1. Sc3NiSi3 (space group C2/m): DFT-r2SCAN cell volume per atom 16.7 Å3/atom
2. MgZrO3 (space group R-3): DFT-HSE06 cell volume per atom 11.6 Å3/atom
3. Ir2Zn3Sn2 (space group P63/mmc): DFT-r2SCAN cell volume per atom 17.6 Å3/atom
4. rhombohedral Li₂BaMg₂Ge₂ (space group R3̄m): r²SCAN+rVV10 cell volume per atom 22.6 Å3/atom [measured: volume 22.88 Å³/atom (298 K, diffraction)]
5. trigonal KNaPuF₆ (space group P3̄1c): DFT-r2SCAN cell volume per atom 18.5 Å3/atom
6. CsLiBr2 (space group P4/nmm): r²SCAN+rVV10 cell volume per atom 32.3 Å3/atom
7. tetragonal Mg₆CdZnO₈ (space group P4/mmm): DFT-r2SCAN cell volume per atom 10.0 Å3/atom
8. monoclinic NiPt (space group C2/m): DFT-r2SCAN cell volume per atom 13.1 Å3/atom
9. trigonal Ag₂TeF₆ (space group P3̄1m): SevenNet-l3i5+D3(BJ) (machine-learned potential) cell volume per atom 16.5 Å3/atom
10. tetragonal MgNiP (space group P4/nmm): DFT-r2SCAN cell volume per atom 14.0 Å3/atom
11. RbNiAs (space group C2/m): DFT-r2SCAN cell volume per atom 27.8 Å3/atom
12. orthorhombic ZrNbO₃N (space group Pca2₁): DFT-HSE06 cell volume per atom 10.7 Å3/atom
13. orthorhombic Mg₃RhAg (space group Cmcm): DFT-r2SCAN cell volume per atom 17.2 Å3/atom
14. tetragonal YPt₅Te (space group P4/mmm): DFT-PBEsol cell volume per atom 18.0 Å3/atom
15. cubic Na₃P (trisodium phosphide) (space group Pm3̄m): MACE-MPA-0 (machine-learned potential) cell volume per atom 41.0 Å3/atom [measured: Na3P (P63/mmc): volume 23.32 Å³/atom (165 K, diffraction)]
16. cubic LaYHgZn (space group F4̄3m): AM05 cell volume per atom 24.6 Å3/atom
17. orthorhombic Sr₄Pd₈BiSb₃ (space group Fmm2): PET-OMat-S (machine-learned potential) cell volume per atom 24.4 Å3/atom
18. Sc2RuPt (space group Fm-3m): PET-OMat-S (machine-learned potential) cell volume per atom 17.1 Å3/atom
19. Ti₂AlN MAX phase, -0.8% uniaxial strain along [0001]: DFT-PBEsol cell volume per atom 12.8 Å3/atom
20. orthorhombic InCrO₃ (space group Pnma): DFT-r2SCAN cell volume per atom 10.5 Å3/atom
21. rhombohedral Zr₁₂AlGaO₂ (space group R3̄), +0.5% biaxial strain in the (0001) plane: DFT-r2SCAN cell volume per atom 19.9 Å3/atom
22. V2GeC (space group P63/mmc): PET-OMat-S (machine-learned potential) cell volume per atom 11.9 Å3/atom
23. orthorhombic Cu₂ZnGeTe₄ (space group Aem2): DFT-r2SCAN cell volume per atom 27.4 Å3/atom
24. tetragonal CaCu₆Ga₂ (space group P4/mmm): DFT-r2SCAN cell volume per atom 14.8 Å3/atom
25. K2IrBr6 (space group Fm-3m): r²SCAN+rVV10 cell volume per atom 29.2 Å3/atom
26. tetragonal Pd₄Ag₅ (space group I4/mmm): DFT-r2SCAN cell volume per atom 16.1 Å3/atom
27. tetragonal Hf₃Ge₂ (space group P4/mbm): DFT-r2SCAN cell volume per atom 18.8 Å3/atom
28. tetragonal Sc₂Au₂Sn (space group P4/mbm): DFT-r2SCAN cell volume per atom 20.4 Å3/atom
29. cubic Mg₂Ag (space group Fd3̄m): DFT-r2SCAN cell volume per atom 19.8 Å3/atom
30. hexagonal Zr₆AgSb₂ (space group P6̄2m): DFT-r2SCAN cell volume per atom 22.4 Å3/atom
31. monoclinic Ba₃Zn₂Sb₄ (space group C2/m): r²SCAN+rVV10 cell volume per atom 33.1 Å3/atom
32. cubic TiNi₃ (space group Fm3̄m): DFT-r2SCAN cell volume per atom 11.6 Å3/atom [measured: TiNi3 (P63/mmc): volume 11.67 Å³/atom (diffraction)]